Computed values

## CaAl2Sb2O7 (R32)
r²SCAN, quasi-harmonic to first order, at constant pressure results
r2SCAN-calculated heat capacity Cp at room temperature: 221 J/(mol K)

## anti-CdI2-type Ta₂C, at p = 6 GPa
PBEsol results
298.15 K entropy: 70.44 J/(mol K)
expt.: Ta2C (P-3m1) at ambient pressure: standard entropy = 83.3 J/(mol K) (298 K)

## V₂C (No. 164), double counting: fixed, kelvin: 600
PBEsol+DMFT at 600 K with a fixed double counting results
magnetic-ion character at the poorer band edge in DMFT, set to 0 if gapless or if a wide band determines the gap: 0.0 %
electronic heat capacity coefficient by DMFT: 3.3 mJ/(mol K²)
expt.: VC0.5 (alloy, orthorhombic, Pbcn): Sommerfeld coefficient = 2.27 mJ/(mol K²)

## InTlSe₂ (No. 10)
a learned potential, harmonic, at constant volume, on a structure that the potential relaxed and DFT didn't results
MLIP harmonic CV(298 K): 97.6 J/(mol K)

## tetragonal WSrO₄
PET-OMAD-S (machine-learned potential) results
linear CTE α_avg (300 K): 11.52 10⁻⁶/K
average Grüneisen parameter at room temperature: 1.072
isobaric heat capacity Cp at room temperature: 117.00 J/(mol K)
298.15 K entropy: 144.00 J/(mol K)
expt.: linear thermal expansion coefficient = 18.78 10⁻⁶/K (along c, 303.15 to 773.15 K, dilatometry), heat capacity = 125.5 J/(mol K) (298 K), standard entropy = 134 J/(mol K) (298 K)

## wurtzite CdS, at p = 1.5 GPa
PET-OMAD-S (machine-learned potential) results
lowest zone-centre optic mode frequency (negative when imaginary): 37.10 cm^-1
linear CTE α_avg (300 K): 2.011 10⁻⁶/K
average Grüneisen parameter at room temperature: 0.254
isobaric heat capacity Cp at room temperature: 46.12 J/(mol K)
298.15 K entropy: 72.70 J/(mol K)
expt.: CdS (P63mc) at ambient pressure: heat capacity = 47.6 J/(mol K) (300 K); CdS (wurtzite, P63mc) at ambient pressure: linear thermal expansion coefficient = 4 10⁻⁶/K, Grüneisen parameter = -0.8 (low-temperature limit, from thermal expansion), standard entropy = 71 J/(mol K) (298 K)

## Sc3BTl (Pm-3m)
PET-OMAD-S (machine-learned potential) results
lowest zone-centre optic mode frequency (negative when imaginary): 89.52 cm^-1
linear CTE α_avg (300 K): 8.925 10⁻⁶/K
average Grüneisen parameter at room temperature: 1.057
isobaric heat capacity Cp at room temperature: 113.15 J/(mol K)
298.15 K entropy: 165.55 J/(mol K)

## B20 CoSi (P213)
PET-OMAD-S (machine-learned potential) results
lowest zone-centre optic mode frequency (negative when imaginary): 183.9 cm^-1
linear CTE α_avg (300 K): 8.800 10⁻⁶/K
average Grüneisen parameter at room temperature: 1.788
isobaric heat capacity Cp at room temperature: 43.00 J/(mol K)
298.15 K entropy: 41.18 J/(mol K)
expt.: linear thermal expansion coefficient = 11.1 10⁻⁶/K (293 to 1073 K), heat capacity = 10.6 cal/(mol K) (293 K), standard entropy = 10.3 cal/(mol K) (single crystal, 298 K)

## AlInMgO₄ (No. 12)
PBEsol, harmonic, at constant volume results
PBEsol harmonic phonon heat capacity CV at 298 K: 127.4 J/(mol K)

## BeHgCl₄ (No. 84)
a learned potential, harmonic, at constant volume, on a structure that the potential relaxed and DFT didn't results
MLIP harmonic CV(298 K): 130.8 J/(mol K)

## Nb (Im-3m)
PET-OMAD-S (machine-learned potential) results
linear CTE α_avg (300 K): 8.298 10⁻⁶/K
average Grüneisen parameter at room temperature: 1.615
isobaric heat capacity Cp at room temperature: 24.30 J/(mol K)
298.15 K entropy: 37.40 J/(mol K)
expt.: linear thermal expansion coefficient = 7.2 10⁻⁶/K (mean up to 100 C), Grüneisen parameter = 1.58, heat capacity = 25.3 J/(mol K) (bcc, 298 K), standard entropy = 36.5 J/(mol K) (bcc, 298 K, uncertain)

## rhombohedral NiLaO₃, double counting: following, kelvin: 600
PBEsol+DMFT at 600 K, paramagnetic results
energy gap from paramagnetic DMFT: 0.0 eV
mass enhancement m*/m from DFT+DMFT: 2.9
linear specific-heat coefficient γ (DMFT, per f.u.): 11.4 mJ/(mol K²)
maximum persistent local magnetic moment along one axis in the paramagnetic state (DMFT): 0.6 μB
max. local √⟨m_z²⟩ (DMFT): 1.37 μB
expt.: NiLaO3 (R-3c): band gap = 0 eV (a metal, no gap), Sommerfeld coefficient = 11.7 mJ/(mol K²) (on a single crystal)

## Rh₆Mg₄ScP₆ (No. 229)
PBEsol, quasi-harmonic to first order, at constant pressure, with the electrons' part, if any results
constant-pressure heat capacity at room temperature calculated with PBEsol: 393 J/(mol K)

## AlKSi₂O₆ (No. 4)
PBEsol, harmonic, at constant volume results
PBEsol harmonic phonon heat capacity CV at 298 K: 165 J/(mol K)
expt.: AlKSi2O6 (leucite, I41/a): heat capacity = 163.8 J/(mol K) (298 K)

## zinc-blende HgS
PBEsol results
average Grüneisen parameter at room temperature: 0.264
isobaric heat capacity Cp at room temperature: 47.02 J/(mol K)
298.15 K entropy: 88.20 J/(mol K)
expt.: heat capacity = 48.8 J/(mol K) (sphalerite, 300 K), standard entropy = 83.3 J/(mol K) (β (metacinnabar, zincblende), 298 K)

## La₂Ba₂Sb₃ (No. 199)
a learned potential, quasi-harmonic to first order, at constant pressure, on a structure that the potential relaxed and DFT didn't results
constant-pressure heat capacity at room temperature from a machine-learning potential: 174.3 J/(mol K)

## HfBeSi (No. 194)
PET-OMAD-S (machine-learned potential) results
lowest zone-centre optic mode frequency (negative when imaginary): 134.2 cm^-1
linear CTE α_avg (300 K): 5.730 10⁻⁶/K
in-plane (⊥ c) coefficient of linear thermal expansion at room temperature: 8.917 10⁻⁶/K
c-axis coefficient of thermal expansion (CTE) at room temperature: -0.644 10⁻⁶/K
average Grüneisen parameter at room temperature: 1.082
isobaric heat capacity Cp at room temperature: 58.44 J/(mol K)

## Li2BeCl4 (I-42m)
r²SCAN, harmonic results
r2SCAN first phonon gap ω_top/ω_bottom (no gap = 1): 1.19
zero-point vibrational energy (ZPVE) from the r2SCAN meta-GGA: 47.2 meV/atom
vib. entropy (298 K, r2SCAN): 196.7 J/(mol K)

## AgAl3 (I4/mmm)
PET-OMAD-S (machine-learned potential) results
298.15 K entropy: 135.80 J/(mol K)

## BiAu₂ (No. 227)
PBEsol with the coupling to phonons results
electronic specific heat coefficient γ: 2.15 mJ/(mol K²)
expt.: Sommerfeld coefficient = 2.301 mJ/(mol K²) (by low-temperature heat capacity, on a single crystal)

## ZnBeS₂ (No. 115)
PBEsol results
isobaric heat capacity Cp at room temperature: 82.48 J/(mol K)
298.15 K entropy: 89.00 J/(mol K)
long-wavelength index of refraction (isotropic average): 2.395
signed birefringence (nε − nω): 0.024

## Rh₂IrTa (No. 123)
PBEsol results
lowest zone-centre optic mode frequency (negative when imaginary): 124.5 cm^-1
linear CTE α_avg (300 K): 6.595 10⁻⁶/K
average Grüneisen parameter at room temperature: 2.253
isobaric heat capacity Cp at room temperature: 97.12 J/(mol K)
298.15 K entropy: 130.40 J/(mol K)

## Cu (Fm-3m)
PET-OMAD-S (machine-learned potential) results
linear CTE α_avg (300 K): 15.72 10⁻⁶/K
average Grüneisen parameter at room temperature: 2.081
isobaric heat capacity Cp at room temperature: 24.19 J/(mol K)
298.15 K entropy: 31.84 J/(mol K)
expt.: linear thermal expansion coefficient = 16.7 10⁻⁶/K (298 K), Grüneisen parameter = 2 (fcc), heat capacity = 24.5 J/(mol K) (fcc, 293 K), standard entropy = 33.2 J/(mol K) (298 K)

## CoGeF₆ (No. 148)
PBEsol, harmonic, at constant volume results
PBEsol harmonic phonon heat capacity CV at 298 K: 163.2 J/(mol K)

## rock-salt NbC (Fm-3m)
PET-OMAD-S (machine-learned potential) results
linear CTE α_avg (300 K): 8.560 10⁻⁶/K
average Grüneisen parameter at room temperature: 2.392
isobaric heat capacity Cp at room temperature: 38.44 J/(mol K)
298.15 K entropy: 40.44 J/(mol K)
expt.: linear thermal expansion coefficient = 7.02 10⁻⁶/K, heat capacity = 36.23 J/(mol K) (single crystal, 298 K), standard entropy = 8.9 cal/(mol K) (298 K)

## Na2ZnGaH2 (R3m)
PBEsol, harmonic, at constant volume results
PBEsol harmonic phonon heat capacity CV at 298 K: 116.4 J/(mol K)

## OsMgGe₂ (No. 63)
r²SCAN, harmonic, at constant volume results
lattice specific heat at 298 K in the harmonic approximation (r2SCAN): 92.8 J/(mol K)

## rock-salt CdO
PET-OMAD-S (machine-learned potential) results
linear CTE α_avg (300 K): 12.70 10⁻⁶/K
average Grüneisen parameter at room temperature: 1.839
isobaric heat capacity Cp at room temperature: 45.68 J/(mol K)
298.15 K entropy: 57.96 J/(mol K)
expt.: linear thermal expansion coefficient = 13.2 10⁻⁶/K (293 K), heat capacity = 43.43 J/(mol K) (B1, 298 K), standard entropy = 54.8 J/(mol K) (fcc, 298 K)

## CeRuC2 (Cmcm)
PBEsol, quasi-harmonic to first order, at constant pressure results
constant-pressure heat capacity at room temperature calculated with PBEsol: 79.6 J/(mol K)

## SiC (P3m1)
PET-OMAD-S (machine-learned potential) results
298.15 K entropy: 16.812 J/(mol K)
expt.: SiC (phase not stated): standard entropy = 16.61 J/(mol K) (298.15 K)

## O3-CoLiO₂
PBEsol results
lowest zone-centre optic mode frequency (negative when imaginary): 246.2 cm^-1
linear CTE α_avg (300 K): 11.30 10⁻⁶/K
in-plane (⊥ c) coefficient of linear thermal expansion at room temperature: 7.967 10⁻⁶/K
c-axis coefficient of thermal expansion (CTE) at room temperature: 17.98 10⁻⁶/K
average Grüneisen parameter at room temperature: 1.387
isobaric heat capacity Cp at room temperature: 72.84 J/(mol K)
expt.: linear thermal expansion coefficient = 13 10⁻⁶/K (polycrystal, 95% dense, 323 to 673 K, dilatometry), heat capacity = 71.56 J/(mol K) (298.15 K, adiabatic calorimetry)

## Re₄ScSi₂ (No. 65), element: Sc
a learned potential, harmonic, at constant volume, on a structure that the potential relaxed and DFT didn't results
MLIP harmonic CV(298 K): 157.5 J/(mol K)